TiCu2Al (space group Fm-3m), +2% biaxial strain in the (110) plane / DFT-HSE06 / volume: 13.9 Å³ per atom [expt.: unstrained TiCu2Al (Fm-3m): volume 13.66 Å³/atom (diffraction)]
SrK2O2 (space group C2/m) / MACE-MPA-0+D3(BJ) (machine-learned potential) / volume: 22.7 Å³ per atom
RbUBr₆ (rubidium hexabromouranate(V)) (space group R3̄) / r2SCAN+rVV10 / mean on site force constant (Rb): 11 N/m / mean on site force constant (U): 294 N/m / mean on site force constant (Br): 64 N/m
YbB₂O₄ (space group Pbcn) / DFT-r2SCAN / absorption of a small sphere in water (400 to 700 nm): 8.5 μm²/μm³ / absorption of a small sphere in water (700 to 1350 nm): 4.0 μm²/μm³
CaIrSn2 (space group Cmcm), (112) surface / DFT-r2SCAN / surface energy: 0.88 J/m²
Ba₃CaSb₂O₆ (space group P3̄m1) / DFT-r2SCAN / reflectance (450 nm): 14 % / reflectance (550 nm): 25 % / reflectance (633 nm): 35 % / reflectance (650 nm): 36 %
Sr₂LaFeO₆ (space group Fm3̄m) / PBEsol+U (remark: not the ground state) / volume: 13.9 Å³ per atom
InRhO3 (space group Pnma) / r2SCAN + spin-orbit coupling (remark: The undoped crystal's own electrons and holes change the coefficient by 10 μV/K or more up to 10¹⁹ per cm³ at 900 K, and the second set's often at heavier doping and lower temperature too. Those values, of which some even have their sign reversed, hang on the gap, and on giving electrons and holes the same relaxation time. r2SCAN usually makes a gap too narrow. HSE06 gives these bands a gap of 2.17 eV) / undoped Seebeck coefficient (a, 600 K): 179 μV/K / undoped Seebeck coefficient (a, 900 K): 252 μV/K / undoped Seebeck coefficient (b, 600 K): -707 μV/K / undoped Seebeck coefficient (b, 900 K): -551 μV/K / undoped Seebeck coefficient (c, 600 K): -160 μV/K / undoped Seebeck coefficient (c, 900 K): -63 μV/K
Ba₆PdPt (space group P3̄1c) / DFT-r2SCAN / calculated band gap with spin-orbit coupling: 0.00 eV
4H-germanium, +3% shear, axes [112̄0] and [11̄00] / DFT-r2SCAN / median energy of the optical transitions: 3.423 eV / energy relative to the unstrained cell: 3.563 meV/atom / shear stress: 1.707 GPa
C₁₂H₁₆Cd₅Cl₂N₂₈O₂ (space group P1̄) / r2SCAN+rVV10 / quadrupole coupling size (Cl): 14.7 MHz / highest NQR line (Cl): 7.40 MHz
Mg₃Pd₂Ga₃ (space group Cmcm) / DFT-r2SCAN / states at the Fermi level per eV per atom of its element (Pd 4d): 0.15 / states at the Fermi level per eV per atom of its element (Ga 4s): 0.075 / states at the Fermi level per eV per atom of its element (Ga 4p): 0.53